Crystal & Space group & Case & Method & Remark & Result & experiment \\
\hline
cotunnite (PbCl2) & - & [010], [100] shear strain component = +2.25% & GW (G₀W₀@HSE06) & - & calculated lowest direct band-gap energy E_dir 5.810 eV & PbCl2 (Pnma): band gap 4.86 eV (probably a direct gap, at an unstated temperature, from optical spectra, on microcrystals embedded in NaCl) \\
AgAlGeO4 & I-4 & -1.2% biaxial strain in the (001) plane & hybrid DFT (HSE06) & - & calculated lowest direct band-gap energy E_dir 2.440 eV & - \\
In2Ga5P3Sb4 & R3m & - & r2SCAN+D4+SOC & doubtful: the gap is so narrow that the bands may be crossed or inverted & calculated lowest direct band-gap energy E_dir 0.019 eV & - \\
coloradoite (HgTe) & - & at 8 GPa & HISS & - & calculated lowest direct band-gap energy E_dir 0.665 eV & HgTe (zincblende, F-43m) at ambient pressure: band gap 0.0 eV (298 K, zero-gap, direct) \\
KLi2P & R-3m & - & PBEsol+D3 & - & calculated lowest direct band-gap energy E_dir 0.604 eV & - \\
gamma′-GaSe & R-3m & at 1 GPa & MVS & - & calculated lowest direct band-gap energy E_dir 2.243 eV & GaSe (mixed γ-ε) at ambient pressure: smallest direct gap 2.13 eV (single crystal, 1.5 K, at zone centre, mixed γ-ε stacking, exciton series fit) \\
Ba4Au2AsP & P2/m & - & DFT (r2SCAN) & - & calculated lowest direct band-gap energy E_dir 0.803 eV & - \\
ScAgSe2 & P2_12_12_1 & (100) slab, 4.0 Å thick layer & DFT (r2SCAN) & - & calculated lowest direct band-gap energy E_dir 2.225 eV & - \\
Ca2AsI & P3m1 & [0001], [1-100] shear strain component = +3.38% & r2SCAN+SOC & - & calculated lowest direct band-gap energy E_dir 2.483 eV & - \\
ordered InAs0.25Sb0.75 & Pmm2 & under biaxial strain of -2% in the (001) plane & hybrid DFT (HSE06) & - & calculated lowest direct band-gap energy E_dir 0.231 eV; strain energy Es 6.129 meV atom⁻¹; avg. in-plane stress (+ = tension) -1.498 GPa & - \\
C4H8N2S2 & C2/c & at 2 GPa & HISS & - & calculated lowest direct band-gap energy E_dir 5.771 eV & - \\
1T-HfS2 & P-3m1 & +1.2% [1-100] uniaxial strain & HSE06+D3(BJ) & - & calculated lowest direct band-gap energy E_dir 2.762 eV & - \\
Ag2Al2Se2TeS & P1 & at 2 GPa & PBEsol+D3(BJ) & - & calculated lowest direct band-gap energy E_dir 1.314 eV & - \\
KNa2P & - & (110)-oriented slab, around 8 Å in thickness, indices relative to the ordered structure's axes & hybrid DFT (HSE06) & - & calculated lowest direct band-gap energy E_dir 0.618 eV & - \\
GaAl2P2As & P3m1 & -1% [11-20] uniaxial strain & DFT (r2SCAN) & - & calculated lowest direct band-gap energy E_dir 2.037 eV & - \\
BaCa2PBi & P4mm & - & DFT-PBEsol & - & calculated lowest direct band-gap energy E_dir 1.250 eV & - \\